Calculated properties

HLE16 predicts that RbGdO₂ in R3̄m has a largest spin moment on one atom of 6.627 μB.
TASK gives perovskite RbUO₃ a largest spin moment on one atom of 1.152 μB. When RbUO3 (Pm-3m) is measured, the ordered moment is 0.2 μB (for U, low-temperature neutron powder diffraction).
hybrid DFT (HSE06) gives MgVN₂ (112̄0) in R3̄m (8.7 Å thick film) a largest spin moment on one atom of 1.055 μB.
hybrid DFT (HSE06) predicts that Pd₂NiAu (110) in P4/mmm (3.9 Å thick film) has a largest spin moment on one atom of 1.522 μB.
DFT (r2SCAN) gives Na₂CuF₄ in P2₁/c (biaxially strained by +1.2% in the (010) plane) a largest spin moment on one atom of 0.757 μB.
DFT (r2SCAN) predicts that Tl₂RuCl₂Br₄ (110) in C2/m (5.7 Å thick film) has a largest spin moment on one atom of 1.420 μB.
hybrid DFT (HSE06) predicts that Mg₄NiO₅ (100) in C2/m (8.6 Å thick film) has a largest spin moment on one atom of 1.675 μB.
DFT (PBEsol) gives CsFeF6 in R-3m (on the lattice of FrFeF6) a largest spin moment on one atom of 2.243 μB.